Computed values

AgHgCdSiS₄ [I4̄] by GAM -> volume 26 Å³ per atom
Mg₃BeSTe₃ [R3m] by r²SCAN -> volume 28 Å³ per atom
Mg0.754Ca0.246S [Fm-3m], random alloy by r²SCAN -> volume 19 Å³ per atom
BaBiAuTe₃ [P2₁/m] by r²SCAN+rVV10 -> volume 34 Å³ per atom
Sn₂ClF₅ [P1] by r²SCAN+rVV10 -> volume 17 Å³ per atom
NiFe₂Cl₆ [C2/c] by r²SCAN+U+rVV10 -> volume 22 Å³ per atom
MgZrPd2 [Fm-3m] by TM -> volume 17 Å³ per atom
MnFe₆ [C2/m], +2% axial strain in the [010] direction by HSE (remark: not the ground state; doubtful: it relaxed to a cell whose proportions differ from the given one's by over 8%) -> volume 13 Å³ per atom
CaO₄ [P2/m] by LDA -> volume 12 Å³ per atom
2H-BaNiO₃ [P6₃/mmc], (0001) plane strained biaxially by -1% by r²SCAN -> volume 13 Å³ per atom; vs lab value: unstrained BaNiO3 (P63/mmc): volume = 13.20 Å³/atom (diffraction)
WNiP [P6̄2m] by r²SCAN -> volume 12 Å³ per atom
NaAuGa₃ [I4mm] by r²SCAN -> volume 20 Å³ per atom
Al4P2AsSb [P-42m] by GFN1-xTB (tight binding) -> volume 22 Å³ per atom
Sc₂Zr₃N₄ [P3̄m1] by GGA-PBEsol -> volume 13 Å³ per atom
BaCa₂LaAu [P4/mmm] by r²SCAN -> volume 42 Å³ per atom
SrCaO₂ [R3̄m], (0001) plane strained biaxially by +1% by HSE -> volume 16 Å³ per atom
MgTi₄Rh₅ [P4/mmm] by r²SCAN -> volume 15 Å³ per atom
Ba₅Ru₂O₉I₂ [P6₃/mmc] by r²SCAN -> volume 22 Å³ per atom
InGa₃PAs₃ [P3m1] by GGA-PBEsol -> volume 23 Å³ per atom
In₂AsSb [I4̄2d] by MACE-MPA-0 (machine-learned potential) -> volume 33 Å³ per atom
Na₅PO₄Te [P4/nmm] by HSE -> volume 19 Å³ per atom
Al₃Ga₃P₄As₂ [P3m1] by GGA-PBEsol -> volume 21 Å³ per atom
TiFe₃Co₄ [Pmmm] by r²SCAN -> volume 12 Å³ per atom
Zr₃RuZn₂ [I4/mmm], I4/mmm-ordered, unlike-pair fraction 67% by r²SCAN -> volume 18 Å³ per atom
BaB₂GeO₆ [R3̄], -1.5% axial strain in the [0001] direction by GGA-PBEsol -> volume 12 Å³ per atom
SrLaFeO₄ [I4mm] by r²SCAN+U -> volume 14 Å³ per atom
RbNaSiF6 [P312] by r²SCAN -> volume 16 Å³ per atom
TlSe-type InGaSe₂ by r²SCAN+rVV10 -> volume 25 Å³ per atom
Fr₂In(IO₃)₆ [R3̄] by r²SCAN -> volume 18 Å³ per atom
HP1-SiS2 [P21/c], +1.6% uniaxial strain along [010] by rVV10 -> volume 23 Å³ per atom; vs lab value: unstrained SiS2 (I-42d): volume = 21.34 Å³/atom (diffraction)
NH₄CuPO₄·H₂O [P2₁/c] by r²SCAN+U+rVV10 -> volume 8 Å³ per atom; vs lab value: CuPH6NO5 (Pmn21): volume = 8.38 Å³/atom (diffraction)
PrC₆N₉ [Cmcm] by r²SCAN -> volume 15 Å³ per atom; vs lab value: volume = 14.39 Å³/atom (diffraction)